First-principles data

With PBEsol+DMFT, we obtain for AlGaPd (space group P-6m2, #187) an electronic heat capacity coefficient γ of 2.208 mJ/(mol K²).
Calculations on GaY5Zn2 (space group I4/mcm, #140) with r2SCAN meta-GGA yield an energy above hull of 30 meV/atom, a cohesive energy of 3.67 eV/atom, a states at Fermi level of 0.66 per eV per atom, an unenhanced Sommerfeld coefficient of 12.56 mJ/(mol K²) and a density of 5.21 g/cm³.
With r2SCAN meta-GGA, we obtain for Ge3MgNi4Y2 (space group P-4m2, #115) an energy above hull of 38 meV/atom, a cohesive energy of 4.64 eV/atom, a states at Fermi level of 0.56 per eV per atom, an unenhanced Sommerfeld coefficient of 13.3 mJ/(mol K²) and a density of 6.73 g/cm³.
Calculations on AlCd2HfPd4 (space group P4/mmm, #123) (1:1 superlattice) with PBEsol+DMFT yield an electronic heat capacity coefficient γ of 8.640 mJ/(mol K²).
With r2SCAN+rVV10, we obtain for amorphous Ge22Sb22Te32Se24 (remark: a learned potential made the glass) a vibrational entropy at 300 K of 5.52 k_B per atom and a zero-point energy of 21.2 meV/atom.
With r2SCAN, harmonic, we obtain for Ba2LaAuO6 (space group R-3) (element: Au) a ratio of the lowest phonon gap's upper edge to its lower (1 if there is no gap) by r2SCAN of 1.16, a zero-point energy by r2SCAN of 51.4 meV per atom, a vibrational entropy at 298 K by r2SCAN of 273 J/(mol K), a mean frequency of Au's vibrations by r2SCAN of 206 cm⁻¹, a mean force constant of Au by r2SCAN of 754 N/m and a root-mean-square displacement of Au along one axis at 0 K by r2SCAN of 0.0251 Å.
With r2SCAN+rVV10, we obtain for tetragonal AuCl3Cs perovskite (space group I4/mmm, #139) a vibrational entropy (50 K) of 50.5 J/(mol K), a vibrational entropy (100 K) of 105.5 J/(mol K), a vibrational entropy (200 K) of 178.0 J/(mol K), a vibrational entropy (298 K) of 225.0 J/(mol K), a vibrational entropy (600 K) of 310.0 J/(mol K) and a vibrational entropy (1000 K) of 373.0 J/(mol K).
Calculations on kyawthuite (BiSbO4) (space group C2/c) with r2SCAN meta-GGA yield a vibrational entropy (50 K) of 11.4 J/(mol K), a vibrational entropy (100 K) of 35.4 J/(mol K), a vibrational entropy (200 K) of 84.6 J/(mol K), a vibrational entropy (298 K) of 126.0 J/(mol K), a vibrational entropy (600 K) of 215.4 J/(mol K) and a vibrational entropy (1000 K) of 288.6 J/(mol K).
Calculations on double perovskite CoNbO6Sr2 (space group Fm-3m, #225) with r2SCAN+U yield a vibrational entropy (50 K) of 11 J/(mol K), a vibrational entropy (100 K) of 49 J/(mol K), a vibrational entropy (200 K) of 132 J/(mol K), a vibrational entropy (298 K) of 202 J/(mol K), a vibrational entropy (600 K) of 352 J/(mol K) and a vibrational entropy (1000 K) of 474 J/(mol K).
Calculations on AgCdY2 (space group Fm-3m, #225) with DFT (PBEsol) yield a lowest optical phonon at the zone centre (negative if imaginary) of 64.32 cm⁻¹, a mean linear thermal expansion coefficient at 300 K of 12.73 10⁻⁶/K, a mean Grüneisen parameter at 300 K of 1.526, a heat capacity at constant pressure at 300 K of 102.16 J/(mol K) and an entropy at 298.15 K of 189.72 J/(mol K).
With PBEsol+DMFT, we obtain for CuF8Sr2 (space group C2/m, #12) (keeping the Ca2CuF8 lattice) an electronic heat capacity coefficient γ of 38.19 mJ/(mol K²).
Calculations on amorphous 27.9Bi2O3-15Al2O3-14.3WO3-42.9TeO2 (mol%) with r2SCAN+rVV10 (remark: a learned potential made the glass) yield a vibrational entropy at 300 K of 2.89 k_B per atom and a zero-point energy of 64.3 meV/atom.
Calculations on B6Co12Tm (space group R-3m, #166) with r2SCAN meta-GGA yield an energy above hull of 32 meV/atom, a states at Fermi level of 0.60 per eV per atom, an unenhanced Sommerfeld coefficient of 26.8 mJ/(mol K²), a density of 8.49 g/cm³ and a net moment without 4f moments of 9.57 μB per formula unit.
Calculations on BiCa2GaO6 (space group P2_1/c, #14) with r2SCAN meta-GGA yield a vibrational entropy (50 K) of 11 J/(mol K), a vibrational entropy (100 K) of 48 J/(mol K), a vibrational entropy (200 K) of 134 J/(mol K), a vibrational entropy (298 K) of 207 J/(mol K), a vibrational entropy (600 K) of 362 J/(mol K) and a vibrational entropy (1000 K) of 485 J/(mol K).
With r2SCAN meta-GGA, we obtain for Sn (space group I41/amd) an energy above hull of 227 meV/atom, a cohesive energy of 3.03 eV/atom, a states at Fermi level of 0.57 per eV per atom, an unenhanced Sommerfeld coefficient of 1.34 mJ/(mol K²), a density of 6.95 g/cm³ and a formation energy with spin-orbit coupling of 0.230 eV/atom. As measured, Sn (grey tin, Fd-3m) has a formation enthalpy of -2.09 kJ/mol (298 K, relative to white tin). As measured, Sn (phase not stated) has a cohesive energy of 301 kJ/mol (atomization enthalpy at 0 K) and a density of 7.3 g/cm³ (293 K, higher of two allotrope values). As measured, Sn (β (white), I41/amd) has a Sommerfeld coefficient of 1.78 mJ/(mol K²).
Calculations on Fe4NaSb12 (space group Cm, #8) with PBEsol+DMFT at 600 K with a fixed double counting yield a magnetic ions' share of the states at the poorer edge of the gap by DMFT, taken as 0 if there is no gap or a wide band sets it of 0.00 % and an electronic heat capacity coefficient by DMFT of 83 mJ/(mol K²). Experiment gives Fe4NaSb12 (Im-3) a Sommerfeld coefficient of 145 mJ/(mol K²) (below 14 K, from the heat capacity, on a polycrystal).